[experimental] SrPo (NaCl type, Fm-3m, Z = 4, 298 K): unit-cell volume = 314 Å³
[experimental] PH12C6N3 (R3m, hexagonal axes, 66 atoms per cell, 100 K, diffraction): unit-cell volume = 543 Å³
[experimental] Li2ZnCl4 (Pnma, Z = 4, diffraction): unit-cell volume = 579 Å³
[experimental] EuSe (NaCl type, Fm-3m, 8 atoms per cell, 298 K): unit-cell volume = 237 Å³